Simulation summary

Formula; Space group; Case; Method; Remark; Result; experiment
Ti4GeSiC2; P-6m2, No. 187; -; r2SCAN; metallic, and in good metals electrons carry most of the heat; "electron thermal conductivity k_e at 300 K (WF law) 35 W m-1 K-1; Pugh's ductility index (B/G) 1.40; longitudinal elastic wave velocity (v_l) 8.13 km s⁻¹; transverse speed of sound 4.92 km s⁻¹; Debye velocity 5.44 km s⁻¹; Debye temp. 687 K; lower limit of lattice thermal conductivity 1.8 W m-1 K-1"; -
Sc4Pd2CuIn intermetallic; R-3m, No. 166; -; r2SCAN; -; "ω_p 4.14 eV; rms band velocity at the Fermi level 4.50 ×10⁵ m/s; product of electrical resistivity ρ and carrier mean free path λ 13.6 ×10⁻¹⁶ Ω m²; lowest plasma frequency ω_p 4.08 eV; ω_p,max 4.17 eV; ρ_0λ along the best axis 13.3 ×10⁻¹⁶ Ω m²"; -
Zr3Au4 intermetallic; I4/mmm, No. 139; -; r2SCAN; -; compression modulus 148 GPa; -
HfTiIr2Sb2; Pm; 121Sb Mössbauer spectrum; r2SCAN; -; site-averaged isomer shift δ_IS (rel. to InSb) 2.87 mm/s; -
Ba2FeO3F; P4/nmm, No. 129; at T = 300 K; r²SCAN+U; -; "median heat-carrier speed in the most thermally conductive direction 2.0 km s⁻¹; median relaxation time of heat-carrying phonons along the highest-κ direction 7.8 ps"; -
Pb2B2O5; P1, No. 1; O_i; r²SCAN with HSE06 band edges; further charges may be stable; "transition level ε(0/−) measured from the VBM 1.83 eV; transition level ε(0/−) measured down from the CBM 1.94 eV; transition level ε(−/2−) measured from the VBM 1.85 eV; transition level ε(−/2−) measured down from the CBM 1.92 eV"; -
NbNi4 intermetallic; I4/m, No. 87; -; PBEsol; -; compression modulus 231 GPa; -
Y2OS2(100) slab; P2_1/c, No. 14; S termination above Y; r2SCAN; -; "offset of occupied surface levels above the VB edge 0.52 eV; mean tensile surface stress (τ_11 + τ_22)/2 0.5 N/m"; -
strontium gallium oxide (SrGa4O7); C2/c, No. 15; (110) surface plane, GaO termination above O, from the bulk band edges; r2SCAN; -; valence band maximum below the vacuum level 6.40 eV; -
I4/mmm BaO2(110)/R-3m Bi2Se3(0001) heterointerface; -; -; r²SCAN+rVV10 with HSE06 band edges; -; "valence band offset E_v(film) − E_v(substrate) 0.0356 eV; conduction band offset E_c(film) − E_c(substrate) 3.67 eV"; -
YScSi4CN6; P6_3mc, No. 186; -; r2SCAN; signs depend on the cell's orientation; "d33 coefficient for second-harmonic generation -10.4 pm/V; d31 coefficient for second-harmonic generation 2.47 pm/V"; -
P4_2/mnm ZnF2(101)/Fm-3m Li2O(111) stack; -; -; r²SCAN+rVV10; -; "work of separation 0.82 J m-2; shortest interatomic distance across the interface 1.88 Å; interfacial dipole energy 2.05 eV"; -
Cu3As2O8; P-1; -2.25% uniaxial strain along [100], other dimensions held; HSE06; not the ground state; calculated E_g 3.32 eV; -
platinum aluminum antimonide (Pt9Al2Sb); P4/mmm, No. 123; -; r2SCAN; -; "shortest Pt–Al bond length 2.71 Å; minimum Pt–Pt interatomic distance 2.74 Å; shortest Pt–Sb bond length 2.79 Å"; -
aluminum selenide (Al2Se5); I4/m, No. 87; uniaxial strain ∥ [100]: -2%; GW (G0W0@HSE06); -; calculated minimum direct energy gap 2.929 eV; -
magnesium tungsten iridium boride (Mg2WIr5B2); P4/mbm, No. 127; -; r2SCAN; -; highest pure quadrupole resonance frequency of boron 0.103 MHz; -
neodymium copper silicide (NdCu2Si2); I4/mmm, No. 139; -; r2SCAN; -; "G 80.0 GPa; Young modulus 196 GPa; Poisson ratio (ν) 0.23; ρ 6.65 g/cm³; bulk modulus (K) 120 GPa; universal anisotropy 0.16"; -
pyrochlore lutetium stannate; -; Lu_Sn; r²SCAN with HSE06 band edges; further charges may be stable; "no. of unpaired electrons for defect charge 0 1; no. of unpaired electrons for defect charge -1 0.00"; -
Fe4Co3 intermetallic; I4/mmm, No. 139; -; EAM (force field); -; volume per atom 11.4 Å3/atom; -
Pd(001)/NaTaO3(001) (orthorhombic perovskite structure) stack; -; -; r²SCAN+rVV10; this method failed a lab check: a work of adhesion's change between two substrates; "work of separation 1.18 J m-2; work of adhesion (capped at twice the metal surface energy) 1.18 J m-2; equilibrium wetting angle θ_eq 116 degrees"; -
sodium mercury osmium oxide (Na2Hg2OsO6); C2/m, No. 12; -; r2SCAN; -; "energy above the hull (EAH) 36 meV atom⁻¹; atomization energy per atom 3.65 eV/atom; ρ 6.92 g/cm³; formation energy with SOC -1.095 eV/atom"; -
ThSiSe(001) slab; I4/mmm, No. 139; Se termination above Th; r2SCAN; -; vacuum work function 4.60 eV; -
barium yttrium silver selenide (BaYAgSe3); Cmcm, No. 63; -; r2SCAN; -; calculated minimum direct energy gap 1.959 eV; -
ordered Ga0.5Al0.5Te; R3m, No. 160; temperature: 600, bands: hse06, carriers: electrons, doping: 19; strained cells' stresses (r²SCAN+rVV10); -; longitudinal modulus M passed to AMSET 49 GPa; -
gadolinium bismuth telluride (GdBiTe); P4/nmm, No. 129; -; r2SCAN; -; compression modulus 60 GPa; -
potassium thallium iodide (KTl4I5); Immm, No. 71; -; r²SCAN+rVV10; -; volume per atom 42.2 Å3/atom; -
BWO(001) slab; C2/m, No. 12; Bi termination above O; r2SCAN; -; outward relaxation of surface Bi atoms relative to the slab center -0.29 Å; -
YZnAsO; R-3m, No. 166; -; HSE06; -; calculated E_g 1.48 eV; YZnAsO (P4/nmm): band gap 1.9 eV (optical)
α-niobium subcarbide; Pnma, No. 62; -; r2SCAN; -; volume per atom 14.1 Å3/atom; -
rubidium hexaiodotellurate(IV); Fm-3m, No. 225; geometry from r2SCAN plus rVV10 nonlocal correlation; HSE06 with spin-orbit coupling; -; calculated E_g 1.50 eV; Rb2TeI6 (P4/mnc): optical gap 1.46 eV (300 K, diffuse reflectance)
Zr4NiSi; I422; -; MACE-MPA-0 (machine-learned potential); -; softest optical mode frequency at q = 0 (negative if unstable) 84.54 cm-1; -
YPd4CuGa2; R-3m; -; r2SCAN; -; "imaginary part of the interband dielectric function at 3 eV 7.9; imaginary part of the interband dielectric function at 5 eV 6.5"; -